{"compound": "trirutile Cr2MoO6", "method": "r²SCAN+U", "ΔE_hull [meV atom⁻¹]": 12, "crystallographic density D_x [g/cm^3]": 5.29}
{"compound": "LiTaO3", "space_group": "R3m", "experimental value": "LiTaO3 (3m, R3c): density 7.45 g/cm³ (single crystal); LiTaO3 (rhombohedral, R3c): formation enthalpy -1416 kJ/mol (powder, 298 K, oxide melt solution calorimetry with thermochemical cycle)", "method": "r2SCAN meta-GGA", "ΔE_hull [meV atom⁻¹]": 105, "cohesive energy [eV/atom]": 6.45, "crystallographic density D_x [g/cm^3]": 6.38, "E_form (SOC) [eV/atom]": -2.838}
{"compound": "BaSr3Si2", "space_group": "Pmc2_1", "method": "r2SCAN meta-GGA", "ΔE_hull [meV atom⁻¹]": 4, "cohesive energy [eV/atom]": 3.26, "crystallographic density D_x [g/cm^3]": 3.63}
{"compound": "Sr3Nb2O8", "space_group": "R-3m", "method": "r2SCAN meta-GGA", "ΔE_hull [meV atom⁻¹]": 62, "cohesive energy [eV/atom]": 6.29, "crystallographic density D_x [g/cm^3]": 4.70}
{"compound": "Pb3VBr8", "space_group": "R-3m", "method": "r²SCAN+U+rVV10", "ΔE_hull [meV atom⁻¹]": 54, "crystallographic density D_x [g/cm^3]": 5.46, "E_form (SOC) [eV/atom]": -0.969}
{"compound": "AcZn2PN4", "space_group": "I-42m", "method": "r2SCAN meta-GGA", "ΔE_hull [meV atom⁻¹]": 0.0, "cohesive energy [eV/atom]": 4.44, "crystallographic density D_x [g/cm^3]": 7.40, "E_form (SOC) [eV/atom]": -0.811}
{"compound": "Cs2KFe(CN)6", "space_group": "P2_1/c", "method": "r2SCAN meta-GGA", "ΔE_hull [meV atom⁻¹]": 93, "cohesive energy [eV/atom]": 5.28, "crystallographic density D_x [g/cm^3]": 2.47}
{"compound": "AlAsBr6", "space_group": "C2/m", "method": "r²SCAN+rVV10", "ΔE_hull [meV atom⁻¹]": 3, "cohesive energy [eV/atom]": 2.82, "crystallographic density D_x [g/cm^3]": 3.77}
{"compound": "C16H12Ca3N2O16", "space_group": "P-1", "method": "r²SCAN+rVV10", "ΔE_hull [meV atom⁻¹]": 135, "cohesive energy [eV/atom]": 5.44, "crystallographic density D_x [g/cm^3]": 1.94}
{"compound": "TlHS4", "space_group": "P-1", "method": "r²SCAN+rVV10", "ΔE_hull [meV atom⁻¹]": 49, "cohesive energy [eV/atom]": 2.94, "crystallographic density D_x [g/cm^3]": 3.84, "E_form (SOC) [eV/atom]": -0.085}
{"compound": "Cs3TmAc2Se6", "space_group": "C2/m", "method": "r²SCAN+rVV10", "remark": "4f levels left out", "ΔE_hull [meV atom⁻¹]": 19, "crystallographic density D_x [g/cm^3]": 5.79, "E_form (SOC) [eV/atom]": -2.046}
{"compound": "MnCrAsO6", "space_group": "P4_2nm", "method": "r²SCAN+U", "ΔE_hull [meV atom⁻¹]": 1, "crystallographic density D_x [g/cm^3]": 5.46}